Sc3S4 (Cmmm) by PBEsol with the coupling to phonons => linear specific heat coefficient 5.00 mJ/(mol K²)
cubic CaLaAu$_{2}$ (Fm$\bar{3}$m, No. 225) by r2SCAN => density of states at the Fermi level with spin-orbit coupling 0.72 per eV per atom
triclinic CaGe$_{2}$O$_{5}$, +2% (100) biaxial strain, out-of-plane dimension fixed by PBEsol => frequency of the lowest Γ-point optical mode (negative values denote imaginary frequencies) 92.31 cm⁻¹
monoclinic Zr$_{3}$Ni$_{2}$Ge$_{4}$ (C2/m, No. 12) by r2SCAN => ω$_{p}$ 2.78 eV, v$_{F}$,rms 3.16 ×10⁵ m/s, interconnect figure of merit ρλ 21.6 ×10⁻¹⁶ Ω m², lowest plasma frequency ω$_{p}$ 2.52 eV, highest plasma frequency ω$_{p}$ in any direction 3.15 eV, resistivity × MFP along the best axis 17.1 ×10⁻¹⁶ Ω m²
monoclinic InGaZnO$_{4}$ (P2/m, No. 10), defect pair of the hydrogen interstitial and a missing zinc atom, ordered alloy structure by r2SCAN (remark: the host may rearrange around v_Zn–H_i(+2); a lower state of v_Zn–H_i(+2) may be missing; the host may rearrange around v_Zn(+1); a lower state of v_Zn(+1) may be missing) => binding energy of the complex ((v$_\text{Zn}$-H$_\text{i}$)[2+] from v$_\text{Zn}$[+] + H$_\text{i}$[+], > 0 is attractive) 1.06 eV
monoclinic YScO$_{2}$(O$_{2}$) (Cm, No. 8), T/K = 600 by r2SCAN => lattice contribution to the thermal conductivity along a within one grain of size 100 nm 5.3 W/m·K, intragranular κ$_{lat}$ along the b axis (grain size 100 nm) 4.5 W/m·K, lattice thermal conductivity κ$_{L}$ of an individual 100 nm crystallite along the c axis 4.0 W/m·K
tetragonal PbF$_{4}$ (001) on top of monoclinic Ga$_{2}$O$_{3}$ (100) by r2SCAN+rVV10 => work of separation per unit area 0.343 J/m², minimum distance across the interface d$_{min}$ 2.12 angstrom, interface dipole 1.28 eV
Hf2TiAlN (P4/mmm) by r2SCAN => atomic volume 16 Å3/atom
PtAl6Si2 (P-62m) by r2SCAN => mean Bader effective charge Q$_{B}$ of Pt -4.57 e, mean Bader effective charge Q$_{B}$ of Al 1.62 e, mean Bader effective charge Q$_{B}$ of Si -2.57 e
rhombohedral KInCl$_{3}$ (R$\bar{3}$, No. 148) by DD-PBE0 => calculated lowest direct band-gap energy E$_{dir}$ 4.392 eV
monoclinic Hf$_{4}$Pt$_{2}$In$_{5}$ (P2/m, No. 10) by r2SCAN => rigidity modulus 54 GPa, Young's modulus (Y) 139 GPa
monoclinic C$_{12}$H$_{10}$Cl$_{2}$N$_{4}$Zn (C2/c, No. 15) by HSE06 => calculated band gap 4.4 eV
CsGdBeTe3 (Cmcm), (110) surface by r2SCAN => surface energy σ 0.3 J/m²
monoclinic Rb$_{3}$Nb$_{6}$SBr$_{17}$ (C2/c, No. 15) by HSE06 => calculated E$_{g}$ (direct) 0.85 eV, calculated electronic band gap E$_{g}$ with SOC included 0.82 eV
tetragonal ScFe$_{2}$Al$_{4}$ (I4/mmm, No. 139) by revTPSS => E$_{f}$ -0.3 eV/atom
orthorhombic BiSF (Pnma, No. 62) by r2SCAN+rVV10 => ω$_{max}$ 335 cm⁻¹, maximum ω$_{LO}$(Γ) 335 cm⁻¹, mean vibrational frequency 176 cm⁻¹, Debye temperature Θ$_{D}$ based on the mean phonon frequency ⟨ω⟩ 337 K, largest phonon band gap 0 cm⁻¹, zero-point vibrational energy (ZPVE) 32.7 meV atom⁻¹
cubic Ni$_{4}$AgIn (F$\bar{4}$3m, No. 216) by r2SCAN => atomic volume 13 Å3/atom
cubic MgPtCuZn (F$\bar{4}$3m, No. 216) by r2SCAN => density of states at the Fermi level with spin-orbit coupling 0.30 per eV per atom, cohesive energy including spin-orbit coupling 3.49 eV/atom
trigonal K$_{2}$AlF$_{6}$ (P$\bar{3}$m1, No. 164), (10$\bar{1}$0) slab, slab thickness = 9.7 Å by r2SCAN+D3(BJ)-ATM => surface energy σ 0.4 J/m²
triclinic C$_{10}$H$_{22}$MgN$_{4}$O$_{16}$P$_{4}$ (P$\bar{1}$, No. 2) by r2SCAN+rVV10 => atomic volume 9 Å3/atom [experiment: volume 9.42 Å³/atom (294 K, diffraction)]
hexagonal BaMgCu (P$\bar{6}$2m, No. 189) by r2SCAN => Ba 5p orbital occupancy per atom 6.0, occupied Ba 5p band centre relative to E$_{F}$ -13.93 eV, Cu 3d orbital occupancy per atom 9.9, occupied Cu 3d band centre relative to E$_{F}$ -2.80 eV
cubic CaLaInSn (F$\bar{4}$3m, No. 216) by r2SCAN => atomic volume 30 Å3/atom
monoclinic MgPb$_{2}$I$_{6}$ (C2/m, No. 12), atomically thin sheet, 2L by r2SCAN+D3(BJ) => cleavage energy E$_{cl}$ 0.2 J/m²
D03 TbMg$_{3}$ by r2SCAN => L* 81, a* value -7, b* value 7, chroma in the CIE L*a*b* colour space 10
La6WO12 (R-3), N on O's site, site 18f at 0.04 0.86 0.89, in the growth that favours it most by r2SCAN with HSE06 band edges => defect formation energy at the valence band maximum (q = +3) -1.88 eV, defect formation energy at the valence band maximum (q = +2) -1.30 eV, defect formation energy at the valence band maximum (q = 0) 2.26 eV, defect formation energy at the valence band maximum (q = -1) 3.51 eV
rhombohedral RbLuSe$_{2}$ (R$\bar{3}$m, No. 166), T/K = 300 by r2SCAN+rVV10 => cubic-to-harmonic force ratio in percent at classical thermal displacements 20, four-phonon scattering as a percentage of all scattering of heat-carrying phonons 8, Wigner coherence term as a percentage of total κ$_{L}$ 2
orthorhombic C$_{5}$H$_{5}$NO$_{2}$ (P2$_{1}$2$_{1}$2$_{1}$, No. 19) by r2SCAN+rVV10 shifted to the HSE06 gap => index of refraction along a at a wavelength of 589 nm 1.75, refractive index n along [010] at λ = 589 nm 1.94, refractive index n in the crystallographic c direction at λ = 589 nm 1.66
cubic Sr$_{6}$TiO$_{8}$ (Fm$\bar{3}$m, No. 225), cobalt replacing titanium by r2SCAN with HSE06 band edges (remark: further charges may be stable) => (-/2-) double acceptor level above the valence band 2.85 eV, (-/2-) double acceptor level below the conduction band 1.90 eV, (2-/3-) triple acceptor level above the valence band 4.45 eV
fluorite UO$_{2}$ by vdW-DF-cx => isotropic shear modulus 96.1 GPa, E (polycrystalline average) 251 GPa, orientation-averaged Poisson's ratio 0.308, C$_{11}$ 392 GPa, C$_{12}$ 131 GPa, C$_{13}$ 131 GPa [experiment: shear modulus 87.6 GPa (298 K, isotropic average from single-crystal elastic constants), Young's modulus 186 GPa (298 K), Poisson's ratio 0.321 (fluorite, ceramic, 300 K, corrected to full density, sound speeds), C11 396 GPa (cubic, single crystal, 298 K), C12 118.7 GPa (298 K)]
monoclinic InGa$_{2}$AlSb$_{2}$As$_{2}$ (Cm, No. 8), -3% uniaxial deformation along [001] by LDA => frequency of the lowest Γ-point optical mode (negative values denote imaginary frequencies) 45.47 cm⁻¹
rhombohedral Ba$_{7}$SrPb$_{6}$Ti$_{2}$O$_{24}$ (R3, No. 146) by r2SCAN (remark: no self-trapped carrier was found) => self-trapping energy E$_{ST}$ for electrons 0.00 eV
orthorhombic ZnGaON (Pmc2$_{1}$, No. 26), (110) slab, outermost layer ZnGaON, subsurface ZnGaON, from the bulk band edges by HSE06 => surface ionization potential 6.7 eV